{"compound": "triclinic C6H9F6NdO9", "space_group": "P-1, No. 2", "method": "r²SCAN+rVV10", "remark": "4f levels left out", "gap slope with pressure [meV/GPa]": 18.8, "calculated gap slope with log volume [eV]": -0.42, "calculated least direct gap slope with log volume [eV]": -0.58, "hydrostatic bulk modulus [GPa]": 22.2}
{"compound": "cubic ReCeCaH6", "space_group": "F-43m, No. 216", "method": "DFT (r2SCAN)", "gap slope with pressure [meV/GPa]": -6.9, "calculated gap slope with log volume [eV]": 0.51, "calculated least direct gap slope with log volume [eV]": 0.46, "log moment slope with log volume": 0.19, "hydrostatic bulk modulus [GPa]": 73.6}
{"compound": "monoclinic calcium tellurate", "space_group": "P21/c, No. 14", "method": "DFT (r2SCAN)", "gap slope with pressure [meV/GPa]": 60.1, "calculated gap slope with log volume [eV]": -6.11, "calculated least direct gap slope with log volume [eV]": -7.87, "hydrostatic bulk modulus [GPa]": 102}
{"compound": "orthorhombic VTiO4", "space_group": "Cmmm, No. 65", "method": "r²SCAN+U", "gap slope with pressure [meV/GPa]": -1.3, "calculated gap slope with log volume [eV]": 0.32, "calculated least direct gap slope with log volume [eV]": 0.19, "log moment slope with log volume": 0.55, "hydrostatic bulk modulus [GPa]": 248}
{"compound": "orthorhombic Nb4Ti3BaO17", "space_group": "Cmcm, No. 63", "method": "DFT (r2SCAN)", "gap slope with pressure [meV/GPa]": 3.2, "calculated gap slope with log volume [eV]": -0.48, "calculated least direct gap slope with log volume [eV]": -1.03, "hydrostatic bulk modulus [GPa]": 149}
{"compound": "monoclinic Ca5As8", "space_group": "C2/m, No. 12", "method": "r²SCAN+rVV10", "gap slope with pressure [meV/GPa]": -44.6, "calculated gap slope with log volume [eV]": 2.25, "calculated least direct gap slope with log volume [eV]": 1.28, "hydrostatic bulk modulus [GPa]": 50.4}
{"compound": "orthorhombic SnAg2Te2S", "space_group": "Cmc21, No. 36", "method": "r²SCAN+rVV10", "gap slope with pressure [meV/GPa]": 24.5, "calculated gap slope with log volume [eV]": -1.13, "calculated least direct gap slope with log volume [eV]": -1.09, "hydrostatic bulk modulus [GPa]": 46.2}
{"compound": "orthorhombic ZnSr2SbAs", "space_group": "Cmc21, No. 36", "method": "r²SCAN+rVV10", "gap slope with pressure [meV/GPa]": 40.2, "calculated gap slope with log volume [eV]": -1.75, "calculated least direct gap slope with log volume [eV]": -1.75, "hydrostatic bulk modulus [GPa]": 43.6}
{"compound": "tetragonal CdCuAgGeSe4", "space_group": "I-4, No. 82", "method": "r²SCAN+rVV10", "gap slope with pressure [meV/GPa]": 43.2, "calculated gap slope with log volume [eV]": -2.66, "calculated least direct gap slope with log volume [eV]": -2.66, "hydrostatic bulk modulus [GPa]": 61.7}
{"compound": "Y3VO5(OH)3", "space_group": "P21/m", "method": "r²SCAN+U", "gap slope with pressure [meV/GPa]": -14.3, "calculated gap slope with log volume [eV]": 1.75, "calculated least direct gap slope with log volume [eV]": 1.72, "log moment slope with log volume": 0.28, "hydrostatic bulk modulus [GPa]": 123}
{"compound": "triclinic C24H38Si2", "space_group": "P-1, No. 2", "method": "r²SCAN+rVV10", "gap slope with pressure [meV/GPa]": -19.0, "calculated gap slope with log volume [eV]": 0.19, "calculated least direct gap slope with log volume [eV]": 0.14, "hydrostatic bulk modulus [GPa]": 9.8}
{"compound": "rhombohedral NiGeO3", "space_group": "R-3, No. 148", "method": "r²SCAN+U", "gap slope with pressure [meV/GPa]": 31.6, "calculated gap slope with log volume [eV]": -6.76, "calculated least direct gap slope with log volume [eV]": -6.72, "log moment slope with log volume": 0.00, "hydrostatic bulk modulus [GPa]": 214}
{"compound": "monoclinic Sr6SbP3", "space_group": "P21/m, No. 11", "method": "r²SCAN+rVV10", "gap slope with pressure [meV/GPa]": 35.8, "calculated gap slope with log volume [eV]": -1.35, "calculated least direct gap slope with log volume [eV]": -1.35, "hydrostatic bulk modulus [GPa]": 37.6}
{"compound": "tetragonal CeNBr", "space_group": "P4/nmm, No. 129", "method": "r²SCAN+rVV10", "gap slope with pressure [meV/GPa]": 8.0, "calculated gap slope with log volume [eV]": -0.19, "hydrostatic bulk modulus [GPa]": 23.4}
{"compound": "monoclinic Rb6Ge2O7", "space_group": "P21/c, No. 14", "method": "DFT (r2SCAN)", "gap slope with pressure [meV/GPa]": 107, "calculated gap slope with log volume [eV]": -3.99, "calculated least direct gap slope with log volume [eV]": -3.99, "hydrostatic bulk modulus [GPa]": 37.3}
{"compound": "monoclinic RbCdI3·H2O", "space_group": "Cc, No. 9", "method": "r²SCAN+rVV10", "gap slope with pressure [meV/GPa]": -16.5, "calculated gap slope with log volume [eV]": 0.21, "calculated least direct gap slope with log volume [eV]": 0.21, "hydrostatic bulk modulus [GPa]": 12.6}
{"compound": "NZP (NZP)", "method": "DFT (r2SCAN)", "gap slope with pressure [meV/GPa]": 13.9, "calculated gap slope with log volume [eV]": -1.25, "calculated least direct gap slope with log volume [eV]": -1.18, "hydrostatic bulk modulus [GPa]": 89.9}
{"compound": "trigonal Ga3Pb3Ge2SbO14", "space_group": "P321, No. 150", "method": "DFT (r2SCAN)", "gap slope with pressure [meV/GPa]": -1.8, "calculated gap slope with log volume [eV]": 0.19, "hydrostatic bulk modulus [GPa]": 107}
{"compound": "Mn2GeSe4", "space_group": "I-4", "method": "r²SCAN+rVV10", "gap slope with pressure [meV/GPa]": -32.5, "calculated gap slope with log volume [eV]": 1.25, "calculated least direct gap slope with log volume [eV]": -0.62, "log moment slope with log volume": 0.15, "hydrostatic bulk modulus [GPa]": 38.5}
{"compound": "cubic Nb2Ga2Cu3CaO12", "space_group": "Pn-3, No. 201", "method": "DFT (r2SCAN)", "gap slope with pressure [meV/GPa]": 1.7, "calculated gap slope with log volume [eV]": -0.36, "calculated least direct gap slope with log volume [eV]": -0.36, "log moment slope with log volume": 0.14, "hydrostatic bulk modulus [GPa]": 217}
{"compound": "sarcopside-type Co3(PO4)2", "space_group": "P21/c", "method": "r²SCAN+U", "gap slope with pressure [meV/GPa]": -16.1, "calculated gap slope with log volume [eV]": 1.61, "calculated least direct gap slope with log volume [eV]": 1.31, "log moment slope with log volume": 0.05, "hydrostatic bulk modulus [GPa]": 99.8, "experiment": "bulk modulus 75 GPa (farringtonite-type monoclinic, 300 K, high-pressure powder XRD)"}
{"compound": "rhombohedral SnAs2Te4", "space_group": "R-3m, No. 166", "method": "r²SCAN+rVV10", "gap slope with pressure [meV/GPa]": -146, "calculated gap slope with log volume [eV]": 4.76, "calculated least direct gap slope with log volume [eV]": 4.42, "hydrostatic bulk modulus [GPa]": 32.5}
{"compound": "orthorhombic CrMnRb2S4", "space_group": "Fddd, No. 70", "method": "r²SCAN+rVV10", "gap slope with pressure [meV/GPa]": -67.7, "calculated gap slope with log volume [eV]": 1.35, "calculated least direct gap slope with log volume [eV]": 1.28, "log moment slope with log volume": 0.22, "hydrostatic bulk modulus [GPa]": 20.0}
{"compound": "triclinic tetratitanium heptoxide", "space_group": "P1, No. 1", "method": "r²SCAN+U", "gap slope with pressure [meV/GPa]": -10.6, "calculated gap slope with log volume [eV]": 1.97, "log moment slope with log volume": 0.52, "hydrostatic bulk modulus [GPa]": 187}
{"compound": "cubic thallium tantalum selenide", "space_group": "I-43m, No. 217", "method": "r²SCAN+rVV10", "gap slope with pressure [meV/GPa]": -129, "calculated gap slope with log volume [eV]": 3.34, "calculated least direct gap slope with log volume [eV]": 3.34, "hydrostatic bulk modulus [GPa]": 25.9}
{"compound": "SnW2O8", "space_group": "P2/c", "method": "DFT (r2SCAN)", "gap slope with pressure [meV/GPa]": 30.3, "calculated gap slope with log volume [eV]": -3.53, "calculated least direct gap slope with log volume [eV]": -3.16, "hydrostatic bulk modulus [GPa]": 116}
{"compound": "rhombohedral SbSiSe3", "space_group": "R-3, No. 148", "method": "r²SCAN+rVV10", "gap slope with pressure [meV/GPa]": -136, "calculated gap slope with log volume [eV]": 3.32, "calculated least direct gap slope with log volume [eV]": 3.32, "hydrostatic bulk modulus [GPa]": 24.5}
{"compound": "CaC2O4", "space_group": "C2/m", "method": "DFT (r2SCAN)", "gap slope with pressure [meV/GPa]": 0.2, "calculated gap slope with log volume [eV]": -0.01, "calculated least direct gap slope with log volume [eV]": -0.24, "hydrostatic bulk modulus [GPa]": 45.9}
{"compound": "tetragonal AgTmS2", "space_group": "I41md, No. 109", "method": "DFT (r2SCAN)", "remark": "4f levels left out", "gap slope with pressure [meV/GPa]": 9.9, "calculated gap slope with log volume [eV]": -0.69, "hydrostatic bulk modulus [GPa]": 69.9}
{"compound": "rhombohedral Zr6CI12", "space_group": "R-3, No. 148", "method": "r²SCAN+rVV10", "gap slope with pressure [meV/GPa]": -8.3, "calculated gap slope with log volume [eV]": 0.17, "calculated least direct gap slope with log volume [eV]": 0.21, "hydrostatic bulk modulus [GPa]": 20.5}
{"compound": "triclinic SnAg2BaSe3S", "space_group": "P1, No. 1", "method": "r²SCAN+rVV10", "gap slope with pressure [meV/GPa]": -68.5, "calculated gap slope with log volume [eV]": 2.43, "calculated least direct gap slope with log volume [eV]": 2.19, "hydrostatic bulk modulus [GPa]": 35.4}
{"compound": "rhombohedral FeSiP3O11", "space_group": "R-3c, No. 167", "method": "r²SCAN+U", "gap slope with pressure [meV/GPa]": 38.7, "calculated gap slope with log volume [eV]": -1.97, "log moment slope with log volume": 0.00, "hydrostatic bulk modulus [GPa]": 50.8}